compound & symmetry & system & theory & remark & result & lab value \\
\hline
ZrGeTe3Se & P2_1/m, #11 & - & r2SCAN+rVV10 & - & electron density-of-states effective mass 0.31 m0; m*e along the lightest axis 0.14 m0; electron effective mass in the heaviest direction 1.42 m0; energy separation to the next conduction band at the CBM 0.67 eV; hole density-of-states effective mass 1.14 m0; hole effective mass in the lightest direction 0.16 m0 & - \\
kesterite Cu2ZnGeS4 & - & - & hybrid DFT (HSE06) & - & theoretical electronic band gap 1.91 eV & band gap = 1.85 eV (kesterite, direct) \\
KNbCl6 & R-3, #148 & - & r2SCAN+rVV10 & - & pressure coefficient of the mean refractive index 76.38 10⁻³ per GPa; largest longitudinal-mode acousto-optic figure of merit 176.77 10⁻¹⁵ s³/kg; Brillouin figure (n⁷p²/ρv)_max 1301 10⁻⁹ m² s/kg & - \\
Cs2TeSe2S2 & C2/m, #12 & - & r2SCAN+rVV10 & - & net magnetization 0.00 Bohr magnetons per atom & - \\
Fe2Ni3S2 & R-3m, #166 & - & DFT-PBEsol & - & net magnetization 1.05 Bohr magnetons per atom & - \\
KAgO & Cmme, #67 & - & r2SCAN+rVV10 & - & heat of formation -0.83 eV per atom & - \\
hexagonal close-packed Na & - & - & DFT-PBEsol & - & C13 3.26 GPa; C33 15.93 GPa; C44 2.25 GPa; direction-averaged Drude plasma frequency 6.024 eV; basal-plane Drude plasma energy ħω_p 6.028 eV; Drude plasma energy ħω_p along the c axis 6.017 eV & Na (Im-3m): plasma energy = 5.91 eV (from optical plasma edge, core polarisation neglected); Na (bcc, Im-3m): plasma energy = 5.71 eV (optical) \\
Fe2NiIrPt & Imm2, #44 & - & DFT (r2SCAN) & - & ρ_calc 14.13 g cm⁻³; atomization energy per atom 5.53 eV per atom; density of states at the Fermi level 0.425 per eV per atom & - \\
Ba2Ag2BiSb & P-6m2 & - & hybrid DFT (HSE06) & - & heat of formation -0.86 eV per atom & - \\
Rb3TaO4 & P2_13, #198 & - & r2SCAN, of the electrons alone, at long wavelengths & - & refractive index anisotropy (Δn) 0.000; optical index n 1.631 & - \\
RbBiS2 & R-3m, #166 & - & DFT-PBEsol & - & cell volume per atom 28.0 Å³ per atom & - \\
rock-salt ZnTe & Fm-3m, #225 & - & DFT (r2SCAN) & - & cell volume per atom 23.4 Å³ per atom & ZnTe (F-43m): volume = 28.08 Å³/atom (diffraction) \\
CsZnScSe3 & Cmcm, #63 & - & hybrid DFT (HSE06) & - & theoretical electronic band gap 2.64 eV & - \\
Ac2NiPdO6 & R-3, #148 & transition: Néel & r2SCAN linear response & - & Curie-Weiss temperature from linear response -204 K; magnon band width W_mag (linear-response method) 53 meV; magnon velocity vm calculated by the linear-response method 37.6 km/s & - \\
HgAlGaS4 & I-4, #82 & - & DFT (LDA) & - & compression modulus 46 GPa & - \\
Rb5LaO4 & Pmmn & - & DFT (r2SCAN) & without LO-TO splitting & maximum zone-center phonon frequency (no LO-TO splitting) 498 cm^-1 & - \\